| compound | space group | method | remark | result | lab value |
|---|---|---|---|---|---|
| O6ScSnTa | P42nm, no. 102 | r2SCAN | - | pressure derivative of the band gap 13.9 meV/GPa; theoretical band-gap deformation potential dE_g/d ln V -2.91 eV; theoretical hydrostatic deformation potential of the lowest direct gap (dE/d ln V) -2.91 eV; bulk modulus 209 GPa | - |
| NiO4ScZn | C2/c, no. 15 | r²SCAN+U | - | pressure derivative of the band gap -1.5 meV/GPa; theoretical band-gap deformation potential dE_g/d ln V 0.26 eV; theoretical hydrostatic deformation potential of the lowest direct gap (dE/d ln V) 0.23 eV; slope of ln(magnetic moment) vs. ln(volume) 1.04; bulk modulus 169 GPa | - |
| Ni2Ge3O8 | C2/m | r²SCAN+U | - | pressure derivative of the band gap 29.3 meV/GPa; theoretical band-gap deformation potential dE_g/d ln V -4.63 eV; theoretical hydrostatic deformation potential of the lowest direct gap (dE/d ln V) -4.63 eV; slope of ln(magnetic moment) vs. ln(volume) 0.00; bulk modulus 158 GPa | - |
| γ-FeHO2 | Cmc21, no. 36 | r²SCAN+U+rVV10 | - | pressure derivative of the band gap -14.1 meV/GPa; theoretical band-gap deformation potential dE_g/d ln V 1.26 eV; theoretical hydrostatic deformation potential of the lowest direct gap (dE/d ln V) 1.12 eV; slope of ln(magnetic moment) vs. ln(volume) 0.04; bulk modulus 89.6 GPa | FeHO2 (Pnma): bulk modulus 112.3 GPa (powder, energy-dispersive XRD in a multi-anvil press to 7.5 GPa) |
| S2Se | P1, no. 1 | r²SCAN+rVV10 | - | pressure derivative of the band gap -231 meV/GPa; theoretical band-gap deformation potential dE_g/d ln V 2.32 eV; theoretical hydrostatic deformation potential of the lowest direct gap (dE/d ln V) 1.11 eV; bulk modulus 10.0 GPa | - |
| C7H14BiNO2S2 | P21, no. 4 | r²SCAN+rVV10 | - | pressure derivative of the band gap -103 meV/GPa; theoretical band-gap deformation potential dE_g/d ln V 1.36 eV; theoretical hydrostatic deformation potential of the lowest direct gap (dE/d ln V) 1.11 eV; bulk modulus 13.2 GPa | - |
| ClH2O2Yb | Pnma, no. 62 | r²SCAN+rVV10 | - | pressure derivative of the band gap 36.7 meV/GPa; theoretical band-gap deformation potential dE_g/d ln V -2.22 eV; theoretical hydrostatic deformation potential of the lowest direct gap (dE/d ln V) -2.35 eV; slope of ln(magnetic moment) vs. ln(volume) -0.02; bulk modulus 60.4 GPa | - |
| Ga4GePb4S12 | P-421c, no. 114 | r2SCAN | - | pressure derivative of the band gap -72.0 meV/GPa; theoretical band-gap deformation potential dE_g/d ln V 2.03 eV; theoretical hydrostatic deformation potential of the lowest direct gap (dE/d ln V) 2.48 eV; bulk modulus 28.3 GPa | - |
| mullite-type Al2Bi2Ga2O9 | - | r2SCAN | - | pressure derivative of the band gap -22.0 meV/GPa; theoretical band-gap deformation potential dE_g/d ln V 2.40 eV; theoretical hydrostatic deformation potential of the lowest direct gap (dE/d ln V) 3.26 eV; bulk modulus 109 GPa | - |
| Ga2MnO4 | I-4, no. 82 | r²SCAN+U | - | pressure derivative of the band gap 0.1 meV/GPa; theoretical band-gap deformation potential dE_g/d ln V -0.01 eV; theoretical hydrostatic deformation potential of the lowest direct gap (dE/d ln V) -0.01 eV; slope of ln(magnetic moment) vs. ln(volume) 0.02; bulk modulus 92.8 GPa | - |
| C6H12N2O5S | P-1, no. 2 | r²SCAN+rVV10 | - | pressure derivative of the band gap 10.0 meV/GPa; theoretical band-gap deformation potential dE_g/d ln V -0.19 eV; theoretical hydrostatic deformation potential of the lowest direct gap (dE/d ln V) -0.19 eV; bulk modulus 19.1 GPa | - |
| CoSbAsO6 | P-31c | r²SCAN+U | - | pressure derivative of the band gap 10.5 meV/GPa; theoretical band-gap deformation potential dE_g/d ln V -1.50 eV; theoretical hydrostatic deformation potential of the lowest direct gap (dE/d ln V) -0.81 eV; slope of ln(magnetic moment) vs. ln(volume) 0.00; bulk modulus 143 GPa | - |
| MgSe2Sn | R-3m, no. 166 | r2SCAN | - | pressure derivative of the band gap -63.3 meV/GPa; theoretical band-gap deformation potential dE_g/d ln V 3.75 eV; theoretical hydrostatic deformation potential of the lowest direct gap (dE/d ln V) 0.77 eV; bulk modulus 59.2 GPa | - |
| AsBr5Ca4 | C2/m, no. 12 | r²SCAN+rVV10 | - | pressure derivative of the band gap -80.4 meV/GPa; theoretical band-gap deformation potential dE_g/d ln V 1.99 eV; theoretical hydrostatic deformation potential of the lowest direct gap (dE/d ln V) 1.89 eV; bulk modulus 24.7 GPa | - |
| CoFeO8Sr4 | Cmmm, no. 65 | r²SCAN+U | - | pressure derivative of the band gap 5.3 meV/GPa; theoretical band-gap deformation potential dE_g/d ln V -0.63 eV; theoretical hydrostatic deformation potential of the lowest direct gap (dE/d ln V) -1.94 eV; slope of ln(magnetic moment) vs. ln(volume) 0.20; bulk modulus 121 GPa | - |
| AlF6H6KO2 | Pa-3, no. 205 | r2SCAN | - | pressure derivative of the band gap 128 meV/GPa; theoretical band-gap deformation potential dE_g/d ln V -4.52 eV; theoretical hydrostatic deformation potential of the lowest direct gap (dE/d ln V) -4.44 eV; bulk modulus 35.2 GPa | - |
| Au3Se4V | P-43m, no. 215 | r²SCAN+rVV10 | - | pressure derivative of the band gap 57.3 meV/GPa; theoretical band-gap deformation potential dE_g/d ln V -2.05 eV; theoretical hydrostatic deformation potential of the lowest direct gap (dE/d ln V) -1.45 eV; bulk modulus 35.8 GPa | - |
| MnTaMoO6 | P42nm | r²SCAN+U | - | pressure derivative of the band gap -35.9 meV/GPa; theoretical band-gap deformation potential dE_g/d ln V 6.71 eV; theoretical hydrostatic deformation potential of the lowest direct gap (dE/d ln V) 6.86 eV; slope of ln(magnetic moment) vs. ln(volume) 0.15; bulk modulus 187 GPa | - |
| CoF6Si | R-3, no. 148 | r²SCAN+U | - | pressure derivative of the band gap -4.8 meV/GPa; theoretical band-gap deformation potential dE_g/d ln V 0.17 eV; theoretical hydrostatic deformation potential of the lowest direct gap (dE/d ln V) 0.19 eV; slope of ln(magnetic moment) vs. ln(volume) 0.00; bulk modulus 34.4 GPa | - |
| HgNa2O2 | I4/mmm, no. 139 | r2SCAN | - | pressure derivative of the band gap -52.5 meV/GPa; theoretical band-gap deformation potential dE_g/d ln V 2.49 eV; theoretical hydrostatic deformation potential of the lowest direct gap (dE/d ln V) 2.26 eV; bulk modulus 47.4 GPa | - |
| Mo3O12Y2 | Pba2, no. 32 | r2SCAN | - | pressure derivative of the band gap 11.0 meV/GPa; theoretical band-gap deformation potential dE_g/d ln V -0.50 eV; theoretical hydrostatic deformation potential of the lowest direct gap (dE/d ln V) -0.64 eV; bulk modulus 45.6 GPa | - |
| CaFe3O12Ti4 | Im-3, no. 204 | r²SCAN+U | - | pressure derivative of the band gap -1.8 meV/GPa; theoretical band-gap deformation potential dE_g/d ln V 0.38 eV; theoretical hydrostatic deformation potential of the lowest direct gap (dE/d ln V) 0.25 eV; slope of ln(magnetic moment) vs. ln(volume) 0.00; bulk modulus 217 GPa | - |
| F10Ni3Sr2 | C2/m, no. 12 | r²SCAN+U | - | pressure derivative of the band gap 12.4 meV/GPa; theoretical band-gap deformation potential dE_g/d ln V -1.05 eV; theoretical hydrostatic deformation potential of the lowest direct gap (dE/d ln V) -0.76 eV; slope of ln(magnetic moment) vs. ln(volume) 0.01; bulk modulus 84.5 GPa | - |
| BaCO3 | R3m, no. 160 | r2SCAN | - | pressure derivative of the band gap 117 meV/GPa; theoretical band-gap deformation potential dE_g/d ln V -4.22 eV; theoretical hydrostatic deformation potential of the lowest direct gap (dE/d ln V) -5.20 eV; bulk modulus 36.1 GPa | BaCO3 (Pnma): bulk modulus 48 GPa (powder, high-pressure X-ray diffraction) |
| CuHoS2 | Pnma, no. 62 | r2SCAN | 4f levels left out | pressure derivative of the band gap -16.1 meV/GPa; theoretical band-gap deformation potential dE_g/d ln V 1.28 eV; theoretical hydrostatic deformation potential of the lowest direct gap (dE/d ln V) 0.44 eV; bulk modulus 79.5 GPa | - |
| F7SbSr | P-1, no. 2 | r2SCAN | - | pressure derivative of the band gap 2.1 meV/GPa; theoretical band-gap deformation potential dE_g/d ln V -0.07 eV; theoretical hydrostatic deformation potential of the lowest direct gap (dE/d ln V) -0.08 eV; bulk modulus 33.2 GPa | - |
| Bi2CaMn2 | P-3m1, no. 164 | r²SCAN+rVV10 | - | pressure derivative of the band gap -40.1 meV/GPa; theoretical band-gap deformation potential dE_g/d ln V 1.75 eV; theoretical hydrostatic deformation potential of the lowest direct gap (dE/d ln V) -3.33 eV; slope of ln(magnetic moment) vs. ln(volume) 0.20; bulk modulus 43.6 GPa | bulk modulus 38.6 GPa (trigonal La2O3-type, single crystal, 296 K, single-crystal XRD compression curve) |
| CsMo2O8Sc | P-3m1, no. 164 | r2SCAN | - | pressure derivative of the band gap 13.6 meV/GPa; theoretical band-gap deformation potential dE_g/d ln V -0.32 eV; theoretical hydrostatic deformation potential of the lowest direct gap (dE/d ln V) -0.32 eV; bulk modulus 23.2 GPa | - |
| Ag2MgS4Si | I-4, no. 82 | r2SCAN | - | pressure derivative of the band gap 53.1 meV/GPa; theoretical band-gap deformation potential dE_g/d ln V -3.35 eV; theoretical hydrostatic deformation potential of the lowest direct gap (dE/d ln V) -3.00 eV; bulk modulus 63.0 GPa | - |
| NaErO2 | R-3m | r2SCAN | 4f levels left out | pressure derivative of the band gap 87.8 meV/GPa; theoretical band-gap deformation potential dE_g/d ln V -7.94 eV; theoretical hydrostatic deformation potential of the lowest direct gap (dE/d ln V) -7.94 eV; bulk modulus 90.5 GPa | - |
| AuBi5Sr8 | I-4, no. 82 | r²SCAN+rVV10 | - | pressure derivative of the band gap -24.2 meV/GPa; theoretical band-gap deformation potential dE_g/d ln V 0.77 eV; theoretical hydrostatic deformation potential of the lowest direct gap (dE/d ln V) 0.55 eV; bulk modulus 31.9 GPa | - |
| BaFeF5 | P21/c | r²SCAN+U | - | pressure derivative of the band gap -23.3 meV/GPa; theoretical band-gap deformation potential dE_g/d ln V 1.26 eV; theoretical hydrostatic deformation potential of the lowest direct gap (dE/d ln V) 1.26 eV; slope of ln(magnetic moment) vs. ln(volume) 0.00; bulk modulus 54.2 GPa | - |